DFT results

MgZnS2 (space group P-4m2), S vacancy by DD-RSH-CAM (remark: further charges may be stable) -> (+2/0) level relative to the valence band maximum 2.58 eV, (+2/0) level's depth below the conduction band minimum 2.13 eV, (0/−1) level relative to the valence band maximum 4.26 eV, (0/−1) level's depth below the conduction band minimum 0.46 eV, (−1/−2) level relative to the valence band maximum 4.71 eV, (−1/−2) level's depth below the conduction band minimum 0.00 eV
Nb2VCrAs4 (space group P2/m) by DFT (r2SCAN) (remark: the magnetic order is undecided) -> maximum local moment m_max 2.94 Bohr magnetons, net magnetization 0.09 T, absolute DOS spin polarization at EF 0.00 %, energy of the lowest non-ferromagnetic order relative to the ferromagnetic state -50 meV per magnetic atom
SrLaZnRuO6 (space group Pc) by hybrid DFT (HSE06) -> calculated bandgap energy 2.76 eV
NaPdNp2Se4 (space group Cmcm) by DFT (r2SCAN) -> net magnetic moment μ 0.90 μ_B/atom
Pd15AgBi4 (space group P4/mmm) by DFT (r2SCAN) -> mean ε2 over 800–2500 nm (interband only, no Drude term) 49
CsCd3Br7 (space group C2/m) by r2SCAN+rVV10 -> energy spacing of the two uppermost valence bands 0.02 eV
CsPbAsSe3 (space group P2_13) by DFT (r2SCAN) -> E_f -0.71 eV/atom
Rb2NaBAs2 (space group C2/m) by r2SCAN+rVV10 -> average Bader volume of Rb 30.8 Å3, average Bader volume of Na 11.0 Å3, average Bader volume of B 16.8 Å3, average Bader volume of As 46.4 Å3
TaWV2C4 (space group C2/m) by DFT-PBEsol -> lowest ω_opt(Γ) (< 0 if imaginary) -35.64 cm^-1
GaAl2N3 (space group Cm) by Meep, on r2SCAN with the gap of HSE06 -> extinction ratio of the wire grid at 193 nm 8.1 dB, transmittance of the wire-grid polariser at a wavelength of 193 nm 52 %
La2Pt6P3 (space group I41/amd) by DFT (r2SCAN) -> calculated bandgap energy 0.00 eV
TiNH (space group F-43m), sheared by +1.5% between the [001] and [110] axes by PET-OMat-S (machine-learned potential) -> lowest ω_opt(Γ) (< 0 if imaginary) 319.8 cm^-1
BaAl2Te4 (space group P4/nbm), aluminum-site vacancy, Wyckoff 2d, x = 0.75, y = 0.25, z = 0.5 by r2SCAN+rVV10 with HSE06 band edges -> no. of unpaired electrons for defect charge +1 0.00, no. of unpaired electrons for defect charge 0 1, no. of unpaired electrons for defect charge -2 1, no. of unpaired electrons for defect charge -3 0.00
Ca2LaCo4Ga2 (space group C2/m) by DFT (r2SCAN) (remark: metallic, and in good metals electrons carry most of the heat) -> ratio of bulk to shear moduli (K/G) 2.40, longitudinal wave speed cL 4.28 km/s, transverse elastic wave velocity vt 2.22 km/s, average sound speed v_avg 2.48 km/s, Debye temperature (ΘD) 275 K, glass limit of κ_lat 0.67 W/mK
TeO2 (space group C2/c), Nb on Te's site by DD-RSH-CAM -> (+1/−1) level relative to the valence band maximum 2.65 eV, (+1/−1) level's depth below the conduction band minimum 2.04 eV, (−1/−3) level relative to the valence band maximum 4.17 eV, (−1/−3) level's depth below the conduction band minimum 0.52 eV
Y2ZnRhO6 (space group P2_1/c) by PBEsol+U -> high-frequency relative permittivity 8.79, ionic dielectric constant 14.3, optical refractive index 2.96, birefringence Δn 0.371, normal-incidence reflectivity from ε∞ 0.246, electronic contribution to the polarizability 19.4 Å³ per formula unit
MnCoRhAl (space group F-43m) by DFT (r2SCAN) -> elastic stiffness C11 246 GPa, elastic stiffness C12 128 GPa, elastic stiffness C44 132 GPa
Zr2V2C3 (space group C2/m) by DFT (r2SCAN) -> mean density of states in a window of roughly ±0.2 eV centred on EF 0.391 states/eV per atom
matlockite-type praseodymium oxychloride by DFT (r2SCAN) -> Raman shift Δν̃ of the most intense peak 471 cm^-1, percent area of the most intense Raman band 34, scattering efficiency of the strongest Raman-active phonon 140 ×10⁻⁹ per cm per sr, total Raman scattering efficiency 400 ×10⁻⁹ per cm per sr, directionally averaged high-frequency permittivity 4.06
C10H8N2Se2 (space group P2_1/c) by r2SCAN+D3(BJ) (remark: doubtful: it includes the strain energy of another functional's geometry) -> E_f 0.00 eV/atom
K2IrS2 (space group Immm) by DFT (r2SCAN) -> calculated energy gap including spin-orbit interaction 0.00 eV
Mo2Fe (space group I4/mcm) by DFT (r2SCAN) -> L* value 82, a* coordinate in CIELAB color space 1, CIE b* 1, chroma (C*ab) 1
AlGeS (space group R-3m) by r2SCAN+rVV10 shifted to the HSE06 gap -> static refractive index n(0) 2.75, high-frequency relative permittivity 7.55, real refractive index (589 nm) 3.05, birefringence Δn at long wavelengths 0.076, optical anisotropy Δn (589 nm) 0.025, E_onset (direct absorption, α = 1/μm) 2.19 eV
α-manganese(II,III) oxide, temperature: 600 K by r2SCAN+U -> wavenumber below which modes carry 50% of the heat in a polycrystal with 100 nm grains 92 cm^-1, wavenumber below which modes carry 90% of the heat in a polycrystal with 100 nm grains 367 cm^-1
ScCo2IrB (space group P4/mmm) by DFT (r2SCAN) -> R(450 nm) 50 %, R(550 nm) 49 %, R(633 nm) 51 %, R(650 nm) 51 %
Mg2ZnTe3 (space group Cmc2_1), (110) face by DFT (r2SCAN) -> E_vac − E_VBM 5.99 eV
NbVN2 (space group Pmm2), (1+1) SL by hybrid DFT (HSE06) -> E_f -1.23 eV/atom
Ta2Co2GaSb (space group I-42d) by DFT (r2SCAN) -> principal EFG component Vzz at the Ta site 4.37 ×10²¹ V/m², quadrupole asymmetry parameter for tantalum 0.76, magnitude of e²qQ/h at the Ta site 335 MHz, position of the highest-frequency peak in the tantalum NQR spectrum 67.4 MHz, principal EFG component Vzz at the Co site 2.49 ×10²¹ V/m², quadrupole asymmetry parameter for cobalt 0.94
kusachiite (copper bismuth oxide) by r2SCAN+U+rVV10 -> maximum local moment m_max 0.65 Bohr magnetons, net magnetization 0.00 T, energy of the lowest non-ferromagnetic order relative to the ferromagnetic state -8 meV per magnetic atom; vs experiment: ordered moment 0.93 μB (for Cu, 1.5 K, neutron powder diffraction)
PdUCl6 (space group C2/m) by r2SCAN+rVV10 -> largest on-site spin moment (sphere-integrated) 1.21 Bohr magnetons
Mg3Ag4 (space group I4/mmm) by DFT (r2SCAN) -> unscreened plasma energy of the conduction electrons 8.05 eV, lowest plasmon excitation energy 7.75 eV, −ε′/ε″ (633 nm) 1.1, solar absorptivity of the opaque material 16 %, fraction of daylight transmitted by a 10-nm-thick film 28 %, hyperbolic spectral bandwidth Δ(ħω) 0.00 eV
Sr2PdAuAs2 (space group P-6m2) by DFT (r2SCAN) -> electron–phonon coupling constant λ 0.24, partial λ of the lowest three phonon branches relative to λ_tot 26 %, superconducting Tc 0.00 K, anisotropic Tc 0.00 K, electronic specific heat coefficient γ including electron-phonon enhancement 3.3 mJ/(K² mol of formula units), density of states at the Fermi level for both spins 0.19 per eV per atom